Computed values

Formula; Symmetry; Case; Functional; Remark; Result; lab value
Ni3Zn2Ga; P-3m1; -; r2SCAN; -; states at the Fermi level 0.55 per eV per atom; -
BaSrIn2; P4/mmm; -; r2SCAN; -; "elastic constant (C11) 39.0 GPa; elastic constant (C12) 22.7 GPa; elastic constant (C13) 20.9 GPa; elastic constant (C33) 47.0 GPa; elastic constant (C44) 24.9 GPa; elastic constant (C66) 29.3 GPa"; -
Au2AgAl; C2/m; cell parameters taken from Au2AgZn; PBEsol; -; "mean distance to the nearest neighbour 2.672 Å; mean distance from the Al site to its 12 nearest neighbours 2.850 Å"; -
Ag2Au8Al3; Cmmm; -; r2SCAN; -; "states at the Fermi level per eV per atom of its element (Ag 4d) 0.041; states at the Fermi level per eV per atom of its element (Au 5d) 0.093; states at the Fermi level per eV per atom of its element (Al 3p) 0.33"; -
NaCl-type tin monoselenide; -; +2.4% strain applied along the [110] axis; PET-OMAD-S (machine-learned potential); without LO-TO splitting; top optical phonon 41 cm⁻¹; -
GeSi5; P3m1; -; PBEsol; -; volume 20.4 Å³ per atom; -
HfRhAs; Pnma; -; r2SCAN; -; "field gradient Vzz (Hf) -9.26 ×10²¹ V/m²; field gradient's asymmetry (Hf) 0.08; quadrupole coupling size (Hf) 754 MHz; highest NQR line (Hf) 162 MHz"; -
ScZr3Ti2; P-62m; -; r2SCAN; -; "quadrupole coupling size (Zr) 16.1 MHz; highest NQR line (Zr) 4.64 MHz; field gradient Vzz (Ti) 0.60 ×10²¹ V/m²; field gradient's asymmetry (Ti) 0.00; quadrupole coupling size (Ti) 3.56 MHz; highest NQR line (Ti) 0.762 MHz"; -
RuAl(110) deposited on Hf-terminated SrHfO3(010); -; -; r2SCAN+rVV10; this method failed a lab check: a work of adhesion's change between two substrates; "work of separation 1.44 J/m²; work of adhesion (at most twice the metal's surface energy) 1.44 J/m²; contact angle 118 degrees"; -
Mg2ScCr3Se8; R-3m; absolute temperature 300 K; r2SCAN; -; "lattice thermal conductivity (a) 9.1 W/(m K); lattice thermal conductivity (b) 9.1 W/(m K); lattice thermal conductivity (c) 9.8 W/(m K)"; -
BaSr3O3; R3m; -; r2SCAN; -; mean electron mass 0.38 electron masses; -
CaCu2SiS4; I-42m; cell parameters taken from SrCu2SiS4; r2SCAN; -; "mean distance to the nearest neighbour 2.296 Å; mean distance from the Ca site to its 4 nearest neighbours 2.900 Å"; -
HgZnSe2; I-42d; -; r2SCAN + SOC; The undoped crystal's own electrons and holes change the coefficient by 10 μV/K or more up to 10¹⁸ per cm³ at 600 K and up to 10¹⁹ at 900 K, and the second set's often at heavier doping and lower temperature too. Those values, of which some even have their sign reversed, hang on the gap, and on giving electrons and holes the same relaxation time. r2SCAN usually makes a gap too narrow. HSE06 gives these bands a gap of 0.92 eV; "undoped conductivity over relaxation time (a, 300 K) 0.00055 ×10¹⁸ per Ω m s; undoped conductivity over relaxation time (a, 600 K) 0.072 ×10¹⁸ per Ω m s; undoped conductivity over relaxation time (a, 900 K) 0.44 ×10¹⁸ per Ω m s; undoped conductivity over relaxation time (c, 300 K) 0.00056 ×10¹⁸ per Ω m s; undoped conductivity over relaxation time (c, 600 K) 0.072 ×10¹⁸ per Ω m s; undoped conductivity over relaxation time (c, 900 K) 0.44 ×10¹⁸ per Ω m s"; -
zinc-blende Ge0.5Si0.5; F-43m; interstitial Mn atom, in the growth limit that most favours this defect; r2SCAN with HSE06 band edges; -; formation energy with Fermi level in mid gap 2.50 eV; -
RhSn2; I4/mcm; Cd substituting for Sn, 1 in 16; r2SCAN; doubtful; substitution energy 0.20 eV; -
Hf15NbO32; P1; -; r2SCAN; -; bulk modulus 213 GPa; -
CaYAl6; Pmm2; -; r2SCAN; -; "elastic constant (C11) 129 GPa; elastic constant (C12) 33.6 GPa; elastic constant (C13) 44.0 GPa; elastic constant (C22) 110 GPa; elastic constant (C23) 52.3 GPa; elastic constant (C33) 85.5 GPa"; -
changchengite (BiIrS); -; Ir monovacancy, in the growth limit that most favours this defect; r2SCAN with HSE06 band edges; -; formation energy with Fermi level in mid gap 2.12 eV; -
YRhGa; Pnma; -; r2SCAN; -; net moment 0.00 μB per atom; -
TiTa2Au; P4mm; -; r2SCAN; -; "unscreened plasma energy of free electrons 4.72 eV; least unscreened plasma energy over polarisations 4.08 eV; lowest plasmon 17.80 eV; plasmonic quality −ε1/ε2 at 633 nm 0.11; sunlight absorbed by an opaque piece 38 %; daylight through a 10 nm film 24 %"; -
Y2O3; R-3c; -; r2SCAN; without LO-TO splitting; top optical phonon 585 cm⁻¹; Y2O3 (Ia-3): highest zone-centre phonon = 592 cm⁻¹ (powder, Raman)
Zr6C2O3N; C2/m; -; r2SCAN; -; "absorption of a small sphere in water (400 to 700 nm) 38 μm²/μm³; absorption of a small sphere in water (700 to 1350 nm) 2.7 μm²/μm³"; -
EuYSi2O7; C2; -; r2SCAN shifted to the HSE06 gap; -; "refractive index at long wavelengths 1.71; electronic permittivity 2.91; refractive index at 589 nm 1.73; birefringence at long wavelengths 0.064; birefringence at 589 nm 0.075; Abbe number 29"; -
Y2PdIn; P4/mmm; -; r2SCAN; -; "plasma frequency 4.50 eV; rms Fermi velocity 6.26 ×10⁵ m/s; resistivity times mean free path 15.8 ×10⁻¹⁶ Ω m²; lowest plasma frequency 3.96 eV; highest plasma frequency 4.75 eV; resistivity times mean free path along best axis 14.4 ×10⁻¹⁶ Ω m²"; -
Ti3MgC; Pm-3m; -; LDA; -; lowest optical phonon at the zone centre (negative if imaginary) 214.9 cm⁻¹; -
ordered Mn2Ga0.5Al0.5C; P-6m2; -; r2SCAN; -; bulk modulus 166 GPa; -
Al2Sn(BO3)2F2; I41/amd; S dopant on a F site; r2SCAN with HSE06 band edges; -; "zero phonon line (electron capture at charge 0) 2.99 eV; relaxation energy (electron capture at charge 0) 1.03 eV; mean phonon energy (electron capture at charge 0) 68 meV; lower bound on the Huang Rhys factor (electron capture at charge 0) 15.3; classical barrier to nonradiative capture (electron capture at charge 0) 0.93 eV; emission peak if radiative (electron capture at charge 0) 1.96 eV"; -
C26H22Br2N2O2; P-1; -; r2SCAN+rVV10 shifted to the HSE06 gap; -; "refractive index at long wavelengths 1.90; electronic permittivity 3.60; refractive index at 589 nm 2.00; birefringence at long wavelengths 0.366; birefringence at 589 nm 0.424; Abbe number 8.9"; -
SrIn2Ga2; I4/mmm; -; r2SCAN; -; "field gradient Vzz (Sr) 1.79 ×10²¹ V/m²; field gradient's asymmetry (Sr) 0.00; quadrupole coupling size (Sr) 13.2 MHz; highest NQR line (Sr) 2.19 MHz; field gradient Vzz (In) -9.43 ×10²¹ V/m²; field gradient's asymmetry (In) 0.00"; -
LiYbAlF6; P-31c; -; r2SCAN; -; energy of formation -3.78 eV per atom; -
ordered HgSe0.6Te0.4; R3m; -; PBEsol; -; lowest optical phonon at the zone centre (negative if imaginary) 15.30 cm⁻¹; -
P42/mcm AgTaF6(001) on Fm-3m Rb2PtCl6(100); -; -; r2SCAN+rVV10; -; "work of separation 0.49 J/m²; shortest distance across 2.51 Å; interface dipole 1.93 eV"; -